Computed values

Calculations on NaNbSe2 (P63/mmc, No. 194) with r2SCAN+rVV10 yield a shear modulus of 47 GPa and a Young's modulus of 115 GPa.

Calculations on Sc3AlO6 (R-3, No. 148) with r²SCAN yield a shear modulus of 95.3 GPa, a Young's modulus of 246 GPa, a Poisson ratio of 0.29, a density of 3.90 g/cm³, a hydrostatic bulk modulus of 193 GPa and a universal anisotropy index of 0.30.

With r²SCAN, we obtain for La2Y3Ru2 (C2/m) a shear modulus of 23.4 GPa, a Young's modulus of 60.2 GPa, a Poisson ratio of 0.29, a density of 6.31 g/cm³, a hydrostatic bulk modulus of 45.3 GPa and a universal anisotropy index of 0.23.

Calculations on TmPt2B (P6222, No. 180) with r²SCAN yield a shear modulus of 56.2 GPa, a Young's modulus of 153 GPa, a Poisson ratio of 0.36, a density of 14.9 g/cm³, a hydrostatic bulk modulus of 180 GPa and a universal anisotropy index of 0.07.

Calculations on La3Cu2AgIn3 (P-62m) with r²SCAN yield a shear modulus of 26.1 GPa, a Young's modulus of 68.7 GPa, a Poisson ratio of 0.32, a density of 7.55 g/cm³, a hydrostatic bulk modulus of 60.3 GPa and a universal anisotropy index of 1.8.

Calculations on C14 NbCr2 with r²SCAN yield a shear modulus of 64.2 GPa, a Young's modulus of 177 GPa, a Poisson ratio of 0.37, a density of 7.88 g/cm³, a hydrostatic bulk modulus of 234 GPa and a universal anisotropy index of 0.18. In the lab, it shows a density of 7.6 g/cm³ (C14). In the lab, NbCr2 (Fd-3m) shows a shear modulus of 79.6 GPa (experiment quoted from Chu et al. 1995), a Young's modulus of 214.1 GPa (experiment quoted from Chu et al. 1995), a Poisson's ratio of 0.32 (experiment quoted from Thoma et al. 1997) and a bulk modulus of 229.4 GPa (experiment quoted from Chu et al. 1995).

Calculations on LaNiIrSnP (P4/nmm, No. 129) with r²SCAN yield a shear modulus of 85.7 GPa, a Young's modulus of 215 GPa, a Poisson ratio of 0.25, a density of 9.98 g/cm³, a hydrostatic bulk modulus of 145 GPa and a universal anisotropy index of 0.17.

Calculations on SrAgIn6 (P4/mmm, No. 123) with r²SCAN yield a shear modulus of 13.5 GPa, a Young's modulus of 36.9 GPa, a Poisson ratio of 0.37, a density of 6.75 g/cm³ and a hydrostatic bulk modulus of 45.5 GPa.

With r2SCAN+rVV10, we obtain for C12H12Ag2CoN8 (P-421c, No. 114) a shear modulus of 10.6 GPa, a Young's modulus of 27.4 GPa, a Poisson ratio of 0.30, a density of 2.38 g/cm³, a hydrostatic bulk modulus of 22.2 GPa and a universal anisotropy index of 0.56.

With r2SCAN+U, we obtain for Mg6FeO8 (Fm-3m, No. 225) a shear modulus of 112 GPa, a Young's modulus of 270 GPa, a Poisson ratio of 0.21, a density of 3.76 g/cm³, a hydrostatic bulk modulus of 153 GPa and a universal anisotropy index of 0.09.

With r²SCAN, we obtain for Ti2RuRh9 (P4/mmm) a shear modulus of 154 GPa, a Young's modulus of 387 GPa, a Poisson ratio of 0.26, a density of 11.2 g/cm³, a hydrostatic bulk modulus of 266 GPa and a universal anisotropy index of 0.31.

Calculations on hexagonal BaTiO3 (P63/mmc, No. 194) with r²SCAN yield a shear modulus of 85.3 GPa, a Young's modulus of 216 GPa, a Poisson ratio of 0.27, a density of 5.86 g/cm³, a hydrostatic bulk modulus of 155 GPa and a universal anisotropy index of 0.21. Experiment gives it a density of 5.8 g/cm³ (hexagonal). Experiment gives BaTiO3 (P4mm) a Young's modulus of 113 GPa and a Poisson's ratio of 0.34 (ceramic, 298 K, about 99% dense, ultrasonic). Experiment gives BaTiO3 (tetragonal, P4mm) a shear modulus of 67 GPa (293 K, polycrystal average from single-crystal data) and a bulk modulus of 168 GPa (single crystal, 298 K, Reuss value from single-crystal elastic constants).

Calculations on Na7Sr8CaMn8H48 (F222, No. 22) with r²SCAN yield a shear modulus of 23 GPa and a Young's modulus of 58 GPa.

With r²SCAN, we obtain for Mn2Ir (Cmcm, No. 63) a shear modulus of 102 GPa and a Young's modulus of 251 GPa.

Calculations on rhombohedral DyOF with r²SCAN yield a shear modulus of 73.0 GPa, a Young's modulus of 189 GPa, a Poisson ratio of 0.30, a density of 8.40 g/cm³, a hydrostatic bulk modulus of 154 GPa and a universal anisotropy index of 0.51. In the lab, DyOF (phase not stated) shows a density of 8.18 g/cm³.

With r²SCAN, we obtain for AgZr2S4 (Fd-3m, No. 227) a shear modulus of 20.3 GPa, a Young's modulus of 56.2 GPa, a Poisson ratio of 0.39, a density of 4.51 g/cm³, a hydrostatic bulk modulus of 81.7 GPa and a universal anisotropy index of 0.28.

With r²SCAN, we obtain for NbNiZn (P63/mmc) a shear modulus of 82.9 GPa, a Young's modulus of 216 GPa, a Poisson ratio of 0.30, a density of 8.77 g/cm³, a hydrostatic bulk modulus of 180 GPa and a universal anisotropy index of 0.37.

Calculations on pyrite-type MgTe2 (Pa-3) with r²SCAN yield a shear modulus of 25 GPa and a Young's modulus of 63 GPa.

With r²SCAN, we obtain for Ag3AsSe4 (Pmn21, No. 31) a shear modulus of 11 GPa and a Young's modulus of 30 GPa.

Calculations on VW3Mo2 (Cmmm, No. 65) with r²SCAN yield a shear modulus of 132 GPa, a Young's modulus of 343 GPa, a Poisson ratio of 0.30, a density of 14.3 g/cm³, a hydrostatic bulk modulus of 284 GPa and a universal anisotropy index of 0.13.

With r2SCAN+rVV10, we obtain for Hf2GaSb3 (P-4m2, No. 115) a shear modulus of 70 GPa and a Young's modulus of 171 GPa.

Calculations on YTi2Al4 (I4/mmm, No. 139) with r²SCAN yield a shear modulus of 69 GPa and a Young's modulus of 169 GPa.

With r²SCAN, we obtain for CaCu4P2 (R-3m) a shear modulus of 35.7 GPa, a Young's modulus of 96.0 GPa, a Poisson ratio of 0.34, a density of 5.74 g/cm³, a hydrostatic bulk modulus of 99.6 GPa and a universal anisotropy index of 4.8.

With r²SCAN, we obtain for Cd2Si2As3P (C2) a shear modulus of 36.5 GPa, a Young's modulus of 93.5 GPa, a Poisson ratio of 0.28, a density of 4.80 g/cm³, a hydrostatic bulk modulus of 71.7 GPa and a universal anisotropy index of 0.73.